Simulation summary

| compound | symmetry | case | theory | remark | highest zone-center phonon frequency [cm⁻¹] | measured |
|---|---|---|---|---|---|---|
| HfMoSi | P3m1 | - | PBEsol | without LO-TO splitting | 426 | - |
| NbMoHfC | P-6m2 | - | r2SCAN | without LO-TO splitting | 610 | - |
| LiSbZn | P4/nmm | - | PBEsol | without LO-TO splitting | 258 | - |
| Cs2F6RbTl | Fm-3m | - | r2SCAN | without LO-TO splitting | 480 | - |
| rock-salt NbC | Fm-3m | at 6 GPa | LDA | without LO-TO splitting | 571 | NbC (Fm-3m) at ambient pressure: zone-centre TO phonon 17 THz, or 567 cm⁻¹ (zone-centre optical mode, TO and LO not distinguished) |
| natrite (CNa2O3) | - | - | r2SCAN | without LO-TO splitting | 1457 | CNa2O3 (C2/m): highest zone-centre phonon 1425 cm⁻¹ (film, 80 K, infrared absorption) |
| zinc blende AsGa | F-43m | +2.4% [110] uniaxial strain | PBEsol | without LO-TO splitting | 263 | unstrained AsGa (F-43m): highest zone-centre phonon 269.1 cm⁻¹ (polycrystal, 295 K, micro-Raman) |
| alpha-B6O | - | - | PBEsol | without LO-TO splitting | 1146 | - |
| half-Heusler LuPtSb | F-43m | - | LDA | without LO-TO splitting | 152 | - |
| GeLiY | P6_3mc | - | PBEsol | without LO-TO splitting | 463 | - |
| LuS2Tl | R-3m | - | r2SCAN | without LO-TO splitting | 283 | - |
| wurtzite CuI | - | - | PBEsol+U | without LO-TO splitting | 147 | CuI (F-43m): highest zone-centre phonon 126 cm⁻¹ (300 K, inelastic neutron scattering) |